Calculated properties

formula	symmetry	case	theory	remark	result	lab value
Ti2GaC	R3m	-	PBEsol	-	bulk modulus K 149 GPa	-
hexagonal LiBiO₂	P6₃/mmc, No. 194	-	N12-SX	-	absorption edge at α = 10 μm⁻¹ 3.630 eV; optical reflectance for 589 nm light 14.58 %; n(589 nm) 2.235; extinction coefficient κ (λ = 589 nm) 0.000; n(193 nm) 1.796; extinction coefficient κ (λ = 193 nm) 1.371	-
monoclinic Zr₂TiSSe₅	Cm, No. 8	under an applied pressure of 2 GPa	r2SCAN+D3(BJ)	-	wavenumber of the lowest-lying optical phonon at the Brillouin zone centre (negative if imaginary) 64.15 1/cm	-
tetragonal MnZn₆CoN₂	I4/mmm, No. 139	-	PET-OMat-S (machine-learned potential)	-	bulk modulus K 81 GPa	-
tetragonal HgZn₄Te₅	I-4m2, No. 119	strained +2.4% in shear between [100] and [001]	HSE06	-	wavenumber of the lowest-lying optical phonon at the Brillouin zone centre (negative if imaginary) 27.78 1/cm	-
monoclinic Sr₂PdScO₆	P2₁/c, No. 14	-	HSE06	-	calculated bandgap energy 0.44 eV	-
trigonal Zr₄Mo₂C₃	P3m1, No. 156	-	r2SCAN	-	calculated bandgap energy 0.00 eV	-
rhombohedral PbSnTe₂	R3m, No. 160	antimony at the tin position, at the chemical potential limit most favorable to the defect	r2SCAN+rVV10 with HSE06 band edges	further charges may be stable	defect formation energy with E_F halfway between the VBM and CBM 0.43 eV	-
triclinic C₃₀H₂₄CuN₆O₁₀S₂	P-1, No. 2	-	r2SCAN+rVV10	-	density of states effective mass for electrons 15 m_e; 300 K effective density of conduction-band states N_C 1.4e+21 cm^-3; energy distance to the next-lowest conduction band with the same spin orientation 0.02 eV; energy of the opposite-spin conduction band minimum above the CBM 0.00 eV; m_h 23 m_e; m_h* (DOS) 8.4 m_e	-
Zn2Sn2SbAs3	C2	electrons	r2SCAN + SOC	The undoped crystal's own electrons and holes change the coefficient by 10 μV/K or more up to 10¹⁸ per cm³ at 600 K and up to 10¹⁹ at 900 K, and the second set's often at heavier doping and lower temperature too. Those values hang on the gap, and on giving electrons and holes the same relaxation time. r2SCAN usually makes a gap too narrow. HSE06 gives these bands a gap of 0.46 eV	maximum power factor per unit relaxation time (PF/τ) for Seebeck magnitudes ≥ 100 μV/K at 300 K 0.46 ×10¹⁰ W/(m K² s)	-
neighborite (NaMgF₃)	-	-	r2SCAN0	-	lattice parameter a 5.446 angstrom; lattice parameter b 7.577 angstrom; lattice constant c 5.287 angstrom	a = 5.492, b = 7.674, c = 5.365 Å (diffraction, on the paper's own axes)
ZnB3O4(OH)3	P21/c	-	r2SCAN	-	mean atomic volume 8.8 Å³ per atom	-
trigonal Ni₂Ga₃	P-3m1, No. 164	-	r2SCAN	-	percent change in lattice parameter a per 1% change in volume 0.36; percent change in lattice parameter c per 1% change in volume 0.28	-
TaNbCo2Sn2	Pm	-	r2SCAN shifted to the HSE06 gap	-	long-wavelength limit of the optical refractive index n_∞ 4.41; ε_∞ 19.5; n(589 nm) 6.39; long-wavelength Δn 0.001; birefringence value (Δn) at λ = 589 nm 0.031; direct-transition absorption onset at α = 1 × 10⁴ cm⁻¹ 1.91 eV	-
cubic Zr₂CoCu	Fm-3m, No. 225	-	r2SCAN	-	CIELAB lightness L* 73; CIELAB red-green coordinate a* 3; CIELAB b* (+ yellow, − blue) 5; chroma (C*_ab) 5	-
orthorhombic Ba₂GdInSe₅	Cmc2₁, No. 36	-	AM05	-	calculated bandgap energy 1.13 eV	band gap 2.24 eV (diffuse reflectance)
tetragonal Nb₇Au	P4/mmm, No. 123	-	r2SCAN	-	unscreened intraband plasma energy 5.34 eV; smallest principal Drude plasma energy ħω_p 5.26 eV; first (lowest) plasmon energy 11.45 eV; −Re(ε)/Im(ε) at a wavelength of 633 nm 0.34; solar absorptance at zero transmittance 32 %; luminous transmittance of a 10 nm thick film 17 %	-
rhombohedral Ba₁₅Hf₁₆GeO₄₈	R3m, No. 160	-	PBEsol	-	ρ_calc 8.32 g/cm^3; energy relative to the most stable decomposition products 15 meV/atom	-
rhombohedral Li₃Zn₂	R-3m, No. 166	-	r2SCAN	-	ħω_p 6.39 eV; v_F,rms 8.37 ×10⁵ m/s; interconnect figure of merit ρλ 11.0 ×10⁻¹⁶ Ω m²; minimum unscreened plasma frequency 4.54 eV; plasma frequency along the direction where it is highest 7.14 eV; electrical resistivity times electron mean free path (ρ·λ) for transport along the best axis 9.32 ×10⁻¹⁶ Ω m²	-
Mg2Ru5GaSi2	P4/mbm	-	r2SCAN	-	shortest Ru–Si distance 2.34 angstrom; shortest Ru–Ga distance 2.56 angstrom; shortest Mg–Si distance 2.72 angstrom	-
rhombohedral InGa₃O₆	R-3, No. 148	-	r2SCAN	-	mean atomic volume 11.0 Å³ per atom	-
tetragonal Ca₄La₄IrRu	I4/mmm, No. 139	-0.5% biaxial strain parallel to (001)	PBEsol	-	wavenumber of the lowest-lying optical phonon at the Brillouin zone centre (negative if imaginary) -31.39 1/cm	-
rhombohedral CaHf(BO₃)₂	R-3, No. 148	-	r2SCAN	-	cohesive energy including spin-orbit coupling 6.95 eV per atom	-
triclinic MoO₂Te	P-1, No. 2	-	r2SCAN+U	-	shortest Mo–O distance 2.15 angstrom; shortest O–Te distance 2.27 angstrom	-
orthorhombic MgRuB₂	Pnma, No. 62	-	r2SCAN	-	R at λ = 450 nm 51 %; R at λ = 550 nm 50 %; R at λ = 633 nm 49 %; R at λ = 650 nm 50 %	-
rhombohedral LiAlSe₂	R3m, No. 160	-	vdW-DF-cx	-	mean atomic volume 23.3 Å³ per atom	-
tetragonal MgPbSe₂	P4/mmm, No. 123	-	BEEF-vdW	-	mean atomic volume 26.8 Å³ per atom	-
hexagonal CaAg₅	P6/mmm, No. 191	-	r2SCAN	-	stiffness coefficient c11 110 GPa; stiffness coefficient c12 54.4 GPa; stiffness coefficient c13 56.1 GPa; stiffness coefficient c33 141 GPa; stiffness coefficient c44 26.1 GPa	-
tetragonal NbSiAs	P4/nmm, No. 129	-	HSE06 + SOC	-	intrinsic charge-carrier density (n_i, 300 K) 3.6e+20 cm^-3; intrinsic charge-carrier density (n_i, 600 K) 4.8e+20 cm^-3; intrinsic charge-carrier density (n_i, 900 K) 6.4e+20 cm^-3	-
hexagonal Sr₂Pt₃In₄(11-20)	P-62m, No. 189	terminated by 2 In over 2 Sr	r2SCAN	-	E_vac − E_F 3.36 eV	-
rhombohedral Fe₂(PO₄)₃	R-3c, No. 167	-	HSE06	-	calculated E_g (direct) 0.39 eV	-
amorphous Ti60Ta40 oxide	-	-	r2SCAN+rVV10	a learned potential made the glass	minimum thermal conductivity κ_min at 300 K from the Cahill model 0.93 W m⁻¹ K⁻¹; Cahill-Pohl lower limit to the thermal conductivity at high T 1.0 W m⁻¹ K⁻¹; compressional wave velocity 4.77 km s⁻¹; transverse sound velocity v_t 2.59 km s⁻¹	-